Simulation summary

| crystal | space group | lab value | theory | calculated band gap [eV] |
|---|---|---|---|---|
| CdIn₂Se₄ | I4̄2m | CdIn2Se4 (P-42m): band gap 1.55 eV (photocurrent spectral response in a photoelectrochemical cell) | r2SCAN+rVV10 | 1.20 |
| LiLa3Bi5 | P63/mcm | - | r2SCAN+rVV10 | 0.00 |
| CsGaSe₂-mC16 | - | - | DD-RSH-CAM with spin-orbit coupling | 4.53 |
| Ba₄CuO₆ | I4/mmm | - | r2SCAN meta-GGA | 0.00 |